Computed values

compound & symmetry & system & functional & computed minimum vertical band gap [eV] & observed \\
\hline
ZnSiN$_{2}$ & R-3m & biaxial ε$_{∥}$ = +1%, (11-20) plane & DFT-PBE & 2.737 & - \\
B$_{2}$NP & Amm2 & -3% axial strain in the [100] direction & GFN1-xTB (tight binding) & 1.065 & - \\
antifluorite Li2Te & Fm-3m & -1.2% uniaxial strain along [111] & GW (G₀W₀@PBE) & 4.620 & - \\
ordered Si$_{0.5}$Ge$_{0.5}$ & P-3m1 & - & PBE0@PBE & 1.339 & - \\
fluorite CdF$_{2}$ & Fm-3m & biaxial ε$_{∥}$ = +1.5%, (001) plane & hybrid DFT (HSE06) & 5.702 & unstrained CdF2 (Fm-3m): smallest direct gap 8.7 eV \\
MgCdSiGeO$_{6}$ & R3 & biaxial ε$_{∥}$ = +1.5%, (0001) plane & HSE06@PBE & 4.275 & - \\
Li$_{2}$O & Fm-3m & biaxial ε$_{∥}$ = -1%, (001) plane & DFT-PBE & 5.594 & - \\
wurtzite CdS & P6$_{3}$mc & - & DFT (LDA) & 0.897 & band gap 2.5 eV (wurtzite, bulk) \\
beta-cristobalite SiO2 & I-42d & - & DFT-PBEsol & 5.873 & SiO2 (P42/mnm): optical gap 8.75 eV (single crystal, 290 K, optical absorption threshold) \\
Si2N2O & Cmc21 & - & GW (G₀W₀@PBE) & 7.072 & - \\
TiSiC$_{2}$ & P3m1 & - & WC & 1.063 & - \\
Zn$_{3}$S$_{2}$Se & I-4m2 & biaxial ε$_{∥}$ = -0.5%, (001) plane & HSE06@PBE & 2.852 & - \\